First-principles data

* SrCa2CdO4 (Cmmm): HSE06 hybrid DFT computed direct gap E_g^dir 4.56 eV
* Si2N2O (Cmc21), interstitial H: r2SCAN meta-GGA transition level (-/+) above E_v 3.11 eV
* Sr (0001) [P63/mmc]/SrO (100) [Fm-3m]: r²SCAN+rVV10 shortest distance across the interface 2.59 Å, interface dipole barrier 2.27 eV
* hexagonal Ni3Sb (P63/mmc, #194): r2SCAN meta-GGA cell volume per atom 13 A^3/atom; vs measured: Ni3Sb (Pmmn): volume 13.02 Å³/atom (diffraction)
* orthorhombic TaAgK2S4 (Fddd, #70): HSE06 hybrid DFT computed electronic band gap 3.4 eV
* lacunar spinel Ta4GaSe8, neutral Ga vacancy, Ga-rich: r2SCAN meta-GGA (remark: Another defect let the crystal relax to a form that is 6 meV per atom lower, so the crystal may be unstable, though in a metal so small a gain may come from the sampling of k-points) formation energy before geometry optimization 1.12 eV, net moment change 0.0 Bohr magnetons
* cubic LuBa2SbO6 (Fm-3m, #225): r²SCANh ΔH_f -3.0 eV/atom
* rhombohedral Y5LaCa2Te8 (R-3m, #166): r²SCAN+rVV10 cell volume per atom 30 A^3/atom
* orthorhombic ThMgN2 (Pnma, #62): r²SCAN shifted to the HSE06 gap refractive index along the a axis at 589 nm 2.85, n (E ∥ b, λ = 589 nm) 3.09, n (E ∥ c, λ = 589 nm) 2.99
* orthorhombic Fe2CaPN (Cmcm, #63): r2SCAN meta-GGA density of electronic states at ε_F 0.10 per eV per atom
* tetragonal RhFeSrSi2 (I-4m2, #119): r2SCAN meta-GGA density of electronic states at ε_F 0.39 per eV per atom
* Mn2RhB2 (Cmmm): MACE-MPA-0 (machine-learned potential) (remark: doubtful: it relaxed to a cell whose proportions differ from the given one's by over 8%) lowest Γ-point phonon frequency excluding acoustic modes (imaginary reported as negative) 174.5 cm-1
* Y8C2BiPb3 (Amm2), +1.6% biaxial strain in the (001) plane: r2SCAN meta-GGA unit-cell parameter a 6.932 Å, b 6.932 Å, c-axis length 15.90 Å, crystal density 6.807 g/cc, mean nearest-neighbour (NN) spacing 2.675 Å, minimum distance from Bi to its nearest neighbors 3.211 Å
* orthorhombic Lu211 (Pnma, #62): r²SCAN+U critical temperature for antiferromagnetic order 18 K, mean-field ordering temperature 34 K, Weiss temperature θ_W -35 K, spin wave (SW) bandwidth W_SW 19 meV, fastest spin-wave speed 15 km s⁻¹
* monoclinic PdFe2Nb8Sb4 (C2, #5), Ti-for-Nb substitution, 1 in 16: r²SCAN+SOC density of states N(E) averaged over approximately E_F ± 0.4 eV 0.700 states/eV per atom
* rhombohedral Hf3CaRb2O8 (R3m, #160): r2SCAN meta-GGA average Bader volume per Rb atom 27.6 Å3, average Bader volume per Ca atom 11.5 Å3, average Bader volume per Hf atom 10.4 Å3, average Bader volume per O atom 16.9 Å3